First-principles data

* rutile SnO2, Pd at the Sn position: DD-RSH-CAM transition level above valence band (+2/+1) 1.08 eV, transition level below conduction band (+2/+1) 3.06 eV, transition level above valence band (+1/0) 1.49 eV, transition level below conduction band (+1/0) 2.65 eV, transition level above valence band (0/-1) 3.42 eV, transition level below conduction band (0/-1) 0.73 eV
* Ga5Cu2Y (space group Immm, orthorhombic): DFT-r2SCAN states at the Fermi level per eV per atom of its element (Y 4d) 0.40, states at the Fermi level per eV per atom of its element (Cu 3d) 0.070, states at the Fermi level per eV per atom of its element (Ga 4s) 0.068, states at the Fermi level per eV per atom of its element (Ga 4p) 0.18
* Al7Zn5Ca (space group Imm2, orthorhombic): DFT-r2SCAN formation energy -0.08 eV per atom
* Ga4P2AsSb (space group Pmm2, orthorhombic): DFT-PBEsol elastic Debye temperature 346.5 K
* Fe3Hf2Sc(100) slab (space group P4/mmm, tetragonal), terminated by 3 Fe, with ScHf2 beneath: DFT-r2SCAN work function 3.88 eV
* TiNbAl6 (space group Cmmm): DFT-HSE06 calculated band gap 0.00 eV
* pilsenite (Bi4Te3) (space group R-3m): DFT (LDA) bulk modulus 45 GPa
* Al2ZrB6 (space group P6/mmm, hexagonal): DFT-r2SCAN bulk modulus 209 GPa
* W2O5 (space group Cmmm, orthorhombic): DFT-r2SCAN volume 13.2 Å³ per atom
* AlAuS2 (space group C2/c, monoclinic), +1.5% (001) biaxial strain: PBEsol+D3 energy relative to the unstrained cell 3.535 meV/atom, mean in-plane stress, positive in tension 2.174 GPa
* elpasolite LuNaCs2F6: DFT-HSE06 density 5.142 g/cm³, mean distance to the nearest neighbour 2.382 Å, lattice constant a 9.071 Å, mean distance from Cs to its 8 nearest neighbours 3.209 Å
* AlGaNAs (space group P2221, orthorhombic): PET-OMat-S (machine-learned potential) lowest optical phonon at the zone centre (negative if imaginary) 96.64 cm⁻¹
* GaPt3(110) slab (space group I4/mcm, tetragonal), Pt2Ga2-terminated, with Pt beneath: DFT-r2SCAN work function 4.92 eV
* AlCo4Ti3 (space group Fmmm, orthorhombic): DFT-r2SCAN magnetic moment 0.37 μB per atom
* 1T-PdSe2: rev-vdW-DF2 lowest optical phonon at the zone centre (negative if imaginary) 119.1 cm⁻¹
* Ag2Ba2SeS2 (space group C2/m, monoclinic): r2SCAN+rVV10 volume 28.0 Å³ per atom
* Sr4Bi6O19 (space group I23): DFT-r2SCAN static dielectric constant 14.0
* ZrS3 (space group P21/m, monoclinic): r2SCAN+rVV10 and r2SCAN electron Frohlich coupling 0.720, electron polaron binding 28 meV, electron polaron mass 0.97 m_e, hole Frohlich coupling 0.694, hole polaron binding 27 meV, hole polaron mass 0.91 m_e
* Ba2CaCu2CdO6 (space group P4/mmm): DFT-r2SCAN hole mass (in the ab plane) 0.32 m_e
* ReBa2RbN4 (space group P21, monoclinic): DFT-r2SCAN volume 20.7 Å³ per atom
* α-Al2O3 (space group R-3c): DFT-r2SCAN volume 8.5 Å³ per atom; vs experiment: volume 8.48 Å³/atom (diffraction)
* Ba2GeP2(001) slab (space group P21/c, monoclinic), Ge-terminated, with Ba beneath, from the bulk band edges: r2SCAN+rVV10 surface electron affinity 2.49 eV
* In3Tm5 (space group P63/mcm, hexagonal): DFT-r2SCAN formation energy -0.50 eV per atom
* IrRu7O16(011) slab (space group Immm, orthorhombic), terminated by a half layer of RuO2, with O, Ru, O, RuO2, O, Ru, O and IrO2 beneath: DFT-r2SCAN moment within spheres of topmost atoms (Ru) 0.19 μB
* non-crystalline W70Mo30: DFT-r2SCAN (remark: a learned potential made the glass) density 15.977 g/cm³, mean coordination 12.965, mean bond length 2.885 Å, formation energy 0.382 eV/atom
* Al3Ir2Ti (space group Pmc21, orthorhombic): DFT-r2SCAN states at the Fermi level per eV per atom of its element (Ti 3d) 0.40, states at the Fermi level per eV per atom of its element (Ir 5d) 0.14, states at the Fermi level per eV per atom of its element (Al 3p) 0.13
* SnSr3As4 (space group Pnma, orthorhombic), H interstitial defect, in the growth limit that most favours this defect: r2SCAN+rVV10 with HSE06 band edges formation energy with Fermi level at valence band top (charge +1) 0.85 eV, formation energy with Fermi level at valence band top (charge -1) 1.80 eV
* Ga4Zn3PdY2 (space group P-4m2, tetragonal): DFT-r2SCAN plasma frequency 5.16 eV, rms Fermi velocity 6.99 ×10⁵ m/s, resistivity times mean free path 13.9 ×10⁻¹⁶ Ω m², lowest plasma frequency 4.90 eV, highest plasma frequency 5.29 eV, resistivity times mean free path along best axis 13.3 ×10⁻¹⁶ Ω m²
* NiSi2–Si (110) interface, with interfacial Ba: DFT-r2SCAN interface energy 0.86 J/m²
* Ga3PAs2 (space group I-4m2, tetragonal), -1.2% (001) biaxial strain: DFT-PBEsol lowest optical phonon at the zone centre (negative if imaginary) 67.13 cm⁻¹, mean lattice thermal conductivity at 300 K 31.44 W/(m K), lattice thermal conductivity across the c axis at 300 K 34.04 W/(m K), mean lattice thermal conductivity at 300 K with a single isotope of each element 32.06 W/(m K)
* YIrC2 (space group Amm2): DFT-r2SCAN states at the Fermi level 0.23 per eV per atom
* Li4O3H3I (space group P21/m, monoclinic): DFT-r2SCAN formation energy -1.62 eV per atom